When h-lutetium manganite (#185) is calculated with PBEsol, the cell volume per atom is 12 Å³/atom. Measurements on LuMnO3 (P63cm) find a volume of 12.04 Å³/atom (diffraction).